Simulation summary

compound, space group, system, functional, remark, result, experiment
SrCrCoP2, I-4m2, -, r2SCAN, -, ΔE_hull 0.0 meV atom⁻¹; cohesive energy (E_coh) 4.19 eV per atom; total DOS at the Fermi energy 0.42 per eV per atom; γ_bare 4.95 mJ/(mol K²); theoretical density 4.90 g/cc, -
Al2CNV4, P-3m1, -, r2SCAN, -, ΔE_hull 20 meV atom⁻¹; cohesive energy (E_coh) 5.52 eV per atom; total DOS at the Fermi energy 0.56 per eV per atom; γ_bare 10.56 mJ/(mol K²); theoretical density 5.05 g/cc, -
Sr2La2O5, Cmce, -, "r2SCAN, harmonic", -, "r2SCAN vibrational entropy at 298 K 249.3 J/(mol K); highest zone-centre mode frequency from r²SCAN, neglecting LO–TO splitting 516 cm-1; most negative vibrational frequency with the r2SCAN meta-GGA (0 if all frequencies are real) 0 cm-1; lowest optical phonon frequency ω_opt(Γ) in r2SCAN (< 0 if imaginary) 61 cm-1; r2SCAN phonon frequency averaged over all modes 233 cm-1; zero-point vibrational energy (ZPVE) from the r2SCAN meta-GGA 43.4 meV atom⁻¹", -
AuSn2 with Ni substituted for 2 of the 8 Au atoms, -, -, r2SCAN, -, relative volume of formation -0.19 %; enthalpy of formation from the elements -0.1628 eV/atom; formation energy relative to competing phases 0.0134 eV/atom, -
AuMn2NNi, P4/mmm, -, r2SCAN, -, ΔE_hull 0.0 meV atom⁻¹; cohesive energy (E_coh) 4.30 eV per atom; total DOS at the Fermi energy 0.40 per eV per atom; γ_bare 4.65 mJ/(mol K²); theoretical density 10.19 g/cc; formation energy with SOC -0.439 eV per atom, -
Cd2CuInS4, I-42m, -, r2SCAN, -, vibrational entropy S_vib at T = 50 K 44.0 J/(mol K); vibrational entropy S_vib at T = 100 K 107.2 J/(mol K); vibrational entropy S_vib at T = 200 K 208.0 J/(mol K); vibrational entropy S_vib at T = 298 K 278.4 J/(mol K); vibrational entropy S_vib at T = 600 K 412.0 J/(mol K); vibrational entropy S_vib at T = 1000 K 512.8 J/(mol K), -
AmCl6CuRb2, C2/m, -, r2SCAN+rVV10, -, ΔE_hull 52 meV atom⁻¹; cohesive energy (E_coh) 3.64 eV per atom; total DOS at the Fermi energy 0.34 per eV per atom; γ_bare 8.0 mJ/(mol K²); theoretical density 4.17 g/cc; formation energy with SOC -2.015 eV per atom, -
Ag2MgSr2Zn, Ibam, -, r2SCAN, -, ΔE_hull 48 meV atom⁻¹; cohesive energy (E_coh) 2.29 eV per atom; total DOS at the Fermi energy 0.62 per eV per atom; γ_bare 8.70 mJ/(mol K²); theoretical density 4.91 g/cc, -
"glassy Sn–Ge–Sb–Se (13 at.% Sn, 5 at.% Ge, 6 at.% Sb and 76 at.% Se)", -, -, r2SCAN+rVV10, a learned potential made the glass, vibrational entropy at 300 K 5.22 k_B per atom; ZPE 24.5 meV atom⁻¹, -
AgBr8Hg2Tl2, C2/m, -, r2SCAN+rVV10, -, ΔE_hull 10 meV atom⁻¹; cohesive energy (E_coh) 2.26 eV per atom; total DOS at the Fermi energy 0.14 per eV per atom; γ_bare 4.3 mJ/(mol K²); theoretical density 6.60 g/cc; formation energy with SOC -0.600 eV per atom, -
HfPtZr2, P4/mmm, -, r2SCAN, -, ΔE_hull 82 meV atom⁻¹; cohesive energy (E_coh) 6.41 eV per atom; total DOS at the Fermi energy 0.88 per eV per atom; γ_bare 8.36 mJ/(mol K²); theoretical density 11.31 g/cc; formation energy with SOC -0.545 eV per atom, -
InGaN2, I-42d, -, r2SCAN, -, heat capacity at constant volume (50 K) 12.4 J/(mol K); heat capacity at constant volume (100 K) 31.6 J/(mol K); heat capacity at constant volume (200 K) 57.6 J/(mol K); heat capacity at constant volume (298 K) 74.0 J/(mol K); heat capacity at constant volume (600 K) 91.6 J/(mol K); heat capacity at constant volume (1000 K) 96.8 J/(mol K), -
In3Pt4Sc, I4/mmm, -, r2SCAN, -, ΔE_hull 101 meV atom⁻¹; cohesive energy (E_coh) 4.99 eV per atom; total DOS at the Fermi energy 0.28 per eV per atom; γ_bare 5.20 mJ/(mol K²); theoretical density 13.78 g/cc; formation energy with SOC -0.706 eV per atom, -
Cu6NiSc2, C2/m, -, r2SCAN, -, ΔE_hull 101 meV atom⁻¹; cohesive energy (E_coh) 4.16 eV per atom; total DOS at the Fermi energy 0.38 per eV per atom; γ_bare 8.01 mJ/(mol K²); theoretical density 7.31 g/cc, -
F4HKOTe, P21, -, r2SCAN, -, vibrational entropy S_vib at T = 50 K 33.6 J/(mol K); vibrational entropy S_vib at T = 100 K 82.4 J/(mol K); vibrational entropy S_vib at T = 200 K 160.0 J/(mol K); vibrational entropy S_vib at T = 298 K 218.4 J/(mol K); vibrational entropy S_vib at T = 600 K 336.8 J/(mol K); vibrational entropy S_vib at T = 1000 K 430.4 J/(mol K), -
Al3Co2Ti3, P4/mmm, -, PBEsol+DMFT, -, Sommerfeld coefficient 14.488 mJ/(mol K²), -
Ag2InO4Ti, C2/m, lattice fixed to that of Ag2CrInO4, PBEsol+DMFT, -, Sommerfeld coefficient 53.632 mJ/(mol K²), -
Al4AuPdSr2, Amm2, -, r2SCAN, -, ΔE_hull 8 meV atom⁻¹; cohesive energy (E_coh) 3.81 eV per atom; total DOS at the Fermi energy 0.42 per eV per atom; γ_bare 7.92 mJ/(mol K²); theoretical density 5.34 g/cc; formation energy with SOC -0.633 eV per atom, -
P3Pd7Sr2Zn, I-4m2, -, r2SCAN, -, ΔE_hull 15 meV atom⁻¹; cohesive energy (E_coh) 4.19 eV per atom; total DOS at the Fermi energy 0.39 per eV per atom; γ_bare 11.8 mJ/(mol K²); theoretical density 7.88 g/cc, -
Fe2IrPt, P4/mmm, -, r2SCAN, -, ΔE_hull 0.0 meV atom⁻¹; cohesive energy (E_coh) 5.82 eV per atom; total DOS at the Fermi energy 0.52 per eV per atom; γ_bare 4.88 mJ/(mol K²); theoretical density 15.22 g/cc; formation energy with SOC -0.270 eV per atom, -
CoGeSm, P4/nmm, -, PBEsol+DMFT, -, Sommerfeld coefficient 10.170 mJ/(mol K²), -
IrNb2S6, C2/m, -, r2SCAN+rVV10, -, ΔE_hull 90 meV atom⁻¹; cohesive energy (E_coh) 5.32 eV per atom; total DOS at the Fermi energy 0.25 per eV per atom; γ_bare 5.22 mJ/(mol K²); theoretical density 5.49 g/cc; formation energy with SOC -0.922 eV per atom, -
AuIn8Pd6, R-3, -, r2SCAN, -, ΔE_hull 21 meV atom⁻¹; cohesive energy (E_coh) 3.66 eV per atom; total DOS at the Fermi energy 0.37 per eV per atom; γ_bare 13.2 mJ/(mol K²); theoretical density 9.80 g/cc; formation energy with SOC -0.507 eV per atom, -
amorphous Ga45In45Zn10 oxide, -, -, r2SCAN+rVV10, a learned potential made the glass, vibrational entropy at 300 K 2.53 k_B per atom; ZPE 64.8 meV atom⁻¹, -
Cs2ITe, Cmcm, -, r2SCAN+rVV10, -, ΔE_hull 79 meV atom⁻¹; cohesive energy (E_coh) 2.75 eV per atom; total DOS at the Fermi energy 0.08 per eV per atom; γ_bare 0.76 mJ/(mol K²); theoretical density 4.71 g/cc; formation energy with SOC -1.368 eV per atom, -
wurtzite InP, P63mc, -, PET-OMAD-S (machine-learned potential), -, entropy S at T = 298.15 K 65.14 J/(mol K), "InP (F-43m): standard entropy 59.8 J/(mol K) (298.15 K, evaluated compilation)"
Cs3U3SnSe8, R-3m, -, r2SCAN+rVV10, -, ΔE_hull 5 meV atom⁻¹; cohesive energy (E_coh) 4.49 eV per atom; total DOS at the Fermi energy 0.30 per eV per atom; γ_bare 10.5 mJ/(mol K²); theoretical density 5.90 g/cc; formation energy with SOC -1.451 eV per atom, -
Br3RhTe6, R-3c, -, r2SCAN+rVV10, -, vibrational entropy S_vib at T = 50 K 85 J/(mol K); vibrational entropy S_vib at T = 100 K 196 J/(mol K); vibrational entropy S_vib at T = 200 K 347 J/(mol K); vibrational entropy S_vib at T = 298 K 443 J/(mol K); vibrational entropy S_vib at T = 600 K 614 J/(mol K); vibrational entropy S_vib at T = 1000 K 741 J/(mol K), -
CNTi2, R-3m, -, "r2SCAN, harmonic", -, upper edge divided by lower edge of the lowest-frequency gap in the r2SCAN phonon spectrum (set to 1 without a gap) 1.1; zero-point vibrational energy (ZPVE) from the r2SCAN meta-GGA 78.6 meV atom⁻¹; r2SCAN vibrational entropy at 298 K 54.8 J/(mol K), -
Mg3MoO6, R3, -, "r2SCAN, quasi-harmonic to first order, at constant pressure, with the electrons' part, if any", -, heat capacity at constant pressure at 300 K (r2SCAN) 187 J/(mol K), -
CuTiO2, Pmma, -, "PET-MAD, harmonic, at constant volume, on a structure that the potential relaxed and DFT didn't", -, "constant-volume heat capacity CV at 298 K (MLIP, harmonic approximation) 80.0 J/(mol K)", -
AgAlIrNb, F-43m, -, PBEsol+DMFT, -, Sommerfeld coefficient 1.320 mJ/(mol K²), -